Calculated properties

Ti<sub>2</sub>Si (I4/mcm, tetragonal); r²SCAN, quasi-harmonic to first order; mean linear thermal expansion coefficient at 300 K from r2SCAN: 7.5 10⁻⁶/K; linear thermal expansivity α averaged from 300 K to 1000 K using the r2SCAN meta-GGA: 8.5 10⁻⁶/K; average Grüneisen parameter at 300 K (r2SCAN): 1.40; constant-volume thermal pressure coefficient at 300 K from the r2SCAN functional: 3.30 MPa/K
Hf6Fe23 (Fm-3m); r²SCAN, quasi-harmonic to first order; mean linear thermal expansion coefficient at 300 K from r2SCAN: 9.2 10⁻⁶/K; linear thermal expansivity α averaged from 300 K to 1000 K using the r2SCAN meta-GGA: 10.0 10⁻⁶/K; average Grüneisen parameter at 300 K (r2SCAN): 1.47; constant-volume thermal pressure coefficient at 300 K from the r2SCAN functional: 4.16 MPa/K
MgBe<sub>2</sub>N<sub>2</sub> (P-3m1, trigonal); r²SCAN, quasi-harmonic to first order; mean linear thermal expansion coefficient at 300 K from r2SCAN: 8.0 10⁻⁶/K; linear thermal expansivity α averaged from 300 K to 1000 K using the r2SCAN meta-GGA: 11.2 10⁻⁶/K; average Grüneisen parameter at 300 K (r2SCAN): 1.46; constant-volume thermal pressure coefficient at 300 K from the r2SCAN functional: 4.56 MPa/K; linear thermal expansion coefficient along the a axis at 300 K (r2SCAN): 7.9 10⁻⁶/K; r2SCAN b-axis CTE at 300 K: 7.9 10⁻⁶/K
CaPtO<sub>3</sub> (R-3, rhombohedral); r²SCAN, quasi-harmonic to first order; mean linear thermal expansion coefficient at 300 K from r2SCAN: 5.4 10⁻⁶/K; linear thermal expansivity α averaged from 300 K to 1000 K using the r2SCAN meta-GGA: 6.7 10⁻⁶/K; average Grüneisen parameter at 300 K (r2SCAN): 0.93; constant-volume thermal pressure coefficient at 300 K from the r2SCAN functional: 2.31 MPa/K; vs lab value: CaPtO3 (Cmcm): Grüneisen parameter = 1.16 (291 K, expansion and compression by neutron powder diffraction)
Mg<sub>2</sub>Co<sub>5</sub>B<sub>4</sub> (Pbam, orthorhombic); r²SCAN, quasi-harmonic to first order; mean linear thermal expansion coefficient at 300 K from r2SCAN: 9.2 10⁻⁶/K; linear thermal expansivity α averaged from 300 K to 1000 K using the r2SCAN meta-GGA: 10.9 10⁻⁶/K; average Grüneisen parameter at 300 K (r2SCAN): 1.59; constant-volume thermal pressure coefficient at 300 K from the r2SCAN functional: 5.53 MPa/K
PaFeAl<sub>2</sub> (Cmcm, orthorhombic); r²SCAN, quasi-harmonic to first order; mean linear thermal expansion coefficient at 300 K from r2SCAN: 9.09 10⁻⁶/K; linear thermal expansivity α averaged from 300 K to 1000 K using the r2SCAN meta-GGA: 9.8 10⁻⁶/K; average Grüneisen parameter at 300 K (r2SCAN): 1.33; constant-volume thermal pressure coefficient at 300 K from the r2SCAN functional: 2.97 MPa/K
WNi<sub>6</sub>Al (P4/mmm, tetragonal); r²SCAN, quasi-harmonic to first order; mean linear thermal expansion coefficient at 300 K from r2SCAN: 9.61 10⁻⁶/K; linear thermal expansivity α averaged from 300 K to 1000 K using the r2SCAN meta-GGA: 10.3 10⁻⁶/K; average Grüneisen parameter at 300 K (r2SCAN): 1.87; constant-volume thermal pressure coefficient at 300 K from the r2SCAN functional: 6.41 MPa/K